Computed values

1. tetragonal Co3InAl2 (space group P4/mmm): PBEsol+DMFT Sommerfeld coefficient γ 11.196 mJ/(mol K²)
2. Ca4InGe3 (space group Pmm2): DFT-r2SCAN energy above the convex hull 11 meV/atom, cohesive energy 3.51 eV atom⁻¹, total DOS at the Fermi energy 0.20 per eV per atom, Sommerfeld constant without mass enhancement 3.84 mJ/(mol K²), volumetric mass density 3.90 g/cm3
3. MgLaPd2Al (space group I-4m2): PBEsol+DMFT Sommerfeld coefficient γ 6.175 mJ/(mol K²)
4. tetragonal Mg3AgGa2 (space group P4/mmm): DFT-r2SCAN energy above the convex hull 42 meV/atom, cohesive energy 2.42 eV atom⁻¹, total DOS at the Fermi energy 0.29 per eV per atom, Sommerfeld constant without mass enhancement 4.14 mJ/(mol K²), volumetric mass density 4.80 g/cm3
5. orthorhombic Y2ZnAs (space group Amm2): DFT-r2SCAN energy above the convex hull 117 meV/atom, cohesive energy 4.13 eV atom⁻¹, total DOS at the Fermi energy 0.46 per eV per atom, Sommerfeld constant without mass enhancement 4.32 mJ/(mol K²), volumetric mass density 5.80 g/cm3
6. tetragonal W3CoNi4 (space group P4/mmm): PBEsol+DMFT Sommerfeld coefficient γ 62.048 mJ/(mol K²)
7. trigonal RbSc3Hf2N6 (space group P-3m1), element: Rb: r2SCAN, harmonic upper edge divided by lower edge of the lowest-frequency gap in the r2SCAN phonon spectrum (set to 1 without a gap) 1, phonon zero-point energy computed with the r2SCAN functional 64.7 meV/atom, vibrational contribution to the entropy at 298 K using the r²SCAN functional 232 J/(mol K), rubidium phonon band centre ωav (r2SCAN) 115 1/cm, mean force constant of Rb (r2SCAN) 72 N/m, RMS displacement of Rb along one axis at 0 K (r2SCAN) 0.0431 angstrom
8. Sr2PtAu2 (space group C2/m): DFT-r2SCAN energy above the convex hull 44 meV/atom, cohesive energy 4.03 eV atom⁻¹, total DOS at the Fermi energy 0.31 per eV per atom, Sommerfeld constant without mass enhancement 3.60 mJ/(mol K²), volumetric mass density 9.52 g/cm3, formation energy per atom including spin-orbit coupling -0.786 eV atom⁻¹
9. zircon-type hafnium silicate (HfSiO4): first-order quasi-harmonic phonons in HSE06 (with r2SCAN's k-mesh correction) average linear thermal expansion coefficient at room temperature (HSE06) 2.9 ppm/K, mean αL (HSE06, 300–1000 K) 3.9 ppm/K, thermodynamic Grüneisen parameter at room temperature calculated with the HSE06 hybrid functional 0.76, isochoric temperature derivative of pressure at room temperature from the HSE06 hybrid functional 1.94 MPa/K, Reuss bound on the bulk modulus at room temperature calculated with the HSE06 hybrid functional 224.8 GPa, heat capacity at constant pressure at 300 K by HSE06 99.6 J/(mol K); vs observed: linear thermal expansion coefficient = 2.77 10⁻⁶/K (polycrystal, 298 K, high-temperature XRD)
10. cubic Nb3Ni (space group Pm-3n): DFT-PBEsol lowest zone-centre optic mode frequency (negative when imaginary) 118.5 1/cm, mean linear expansion coefficient α at room temperature 6.744 ppm/K, Grüneisen γ(300 K) 1.571, isobaric heat capacity Cp at room temperature 98.72 J/(mol K), standard entropy at 298.15 K 136.68 J/(mol K)
11. rhombohedral Ta2Mn3Si (space group R-3m): PBEsol+DMFT Sommerfeld coefficient γ 51.564 mJ/(mol K²)
12. tetragonal BaCaGa (space group I4mm): DFT-r2SCAN energy above the convex hull 46 meV/atom, cohesive energy 2.65 eV atom⁻¹, total DOS at the Fermi energy 0.29 per eV per atom, Sommerfeld constant without mass enhancement 2.07 mJ/(mol K²), volumetric mass density 3.77 g/cm3
13. Ce2PuN2Te2 (space group C2/m): DFT-r2SCAN energy above the convex hull 3 meV/atom, cohesive energy 5.35 eV atom⁻¹, total DOS at the Fermi energy 0.52 per eV per atom, Sommerfeld constant without mass enhancement 8.61 mJ/(mol K²), volumetric mass density 7.92 g/cm3, formation energy per atom including spin-orbit coupling -1.748 eV atom⁻¹
14. orthorhombic Ba2Mg5Ag5 (space group Pmmm): DFT-r2SCAN energy above the convex hull 32 meV/atom, cohesive energy 2.44 eV atom⁻¹, total DOS at the Fermi energy 0.46 per eV per atom, Sommerfeld constant without mass enhancement 13.1 mJ/(mol K²), volumetric mass density 5.20 g/cm3
15. Ba3SeS2 (space group Immm): r2SCAN+rVV10 vibrational entropy at 50 K 36.6 J/(mol K), vibrational entropy at 100 K 100.2 J/(mol K), vibrational entropy at 200 K 190.2 J/(mol K), vibrational entropy at 298 K 247.2 J/(mol K), vibrational entropy at 600 K 349.8 J/(mol K), vibrational entropy at 1000 K 426.0 J/(mol K)
16. tetragonal HfCo2BSi (space group I4mm): PBEsol+DMFT Sommerfeld coefficient γ 7.130 mJ/(mol K²)
17. W3Ti (space group Pm-3n): PET-OMAD-S (machine-learned potential) lowest zone-centre optic mode frequency (negative when imaginary) 108.6 1/cm, mean linear expansion coefficient α at room temperature 4.768 ppm/K, Grüneisen γ(300 K) 1.469, isobaric heat capacity Cp at room temperature 93.68 J/(mol K), standard entropy at 298.15 K 127.24 J/(mol K)
18. cubic AuSnBi (space group F-43m): DFT-PBEsol lowest zone-centre optic mode frequency (negative when imaginary) 88.37 1/cm, mean linear expansion coefficient α at room temperature 15.50 ppm/K, Grüneisen γ(300 K) 2.252, isobaric heat capacity Cp at room temperature 76.98 J/(mol K), standard entropy at 298.15 K 155.58 J/(mol K)
19. HfTiGe (space group P-62m), (10-10) surface, 6.1 Å film: PBEsol+DMFT Sommerfeld coefficient γ 16.029 mJ/(mol K²)
20. monoclinic Hf2S3 (space group Cc): DFT-r2SCAN energy above the convex hull 3 meV/atom, cohesive energy 6.08 eV atom⁻¹, total DOS at the Fermi energy 0.42 per eV per atom, Sommerfeld constant without mass enhancement 4.95 mJ/(mol K²), volumetric mass density 7.55 g/cm3, formation energy per atom including spin-orbit coupling -1.758 eV atom⁻¹
21. tetragonal TaRh2Al (space group P4/mmm): PBEsol+DMFT Sommerfeld coefficient γ 4.700 mJ/(mol K²)
22. hexagonal HoPtSn (space group P-62m): DFT-r2SCAN heat capacity Cv at 50 K 36.3 J/(mol K), heat capacity Cv at 100 K 60.3 J/(mol K), heat capacity Cv at 200 K 70.8 J/(mol K), heat capacity Cv at 298 K 72.9 J/(mol K), heat capacity Cv at 600 K 74.4 J/(mol K), heat capacity Cv at 1000 K 74.7 J/(mol K)
23. orthorhombic Y5NiBi2 (space group Pnma): r2SCAN+rVV10 energy above the convex hull 0.0 meV/atom, cohesive energy 4.67 eV atom⁻¹, total DOS at the Fermi energy 0.57 per eV per atom, Sommerfeld constant without mass enhancement 10.72 mJ/(mol K²), volumetric mass density 6.98 g/cm3, formation energy per atom including spin-orbit coupling -0.690 eV atom⁻¹
24. alpha-lithium aluminium hydride (LiAlH4) (space group P2_1/c): r2SCAN, harmonic, at constant volume lattice specific heat at 298 K in the harmonic approximation (r2SCAN) 76.8 J/(mol K); vs observed: heat capacity = 83.2 J/(mol K) (single crystal, 298 K)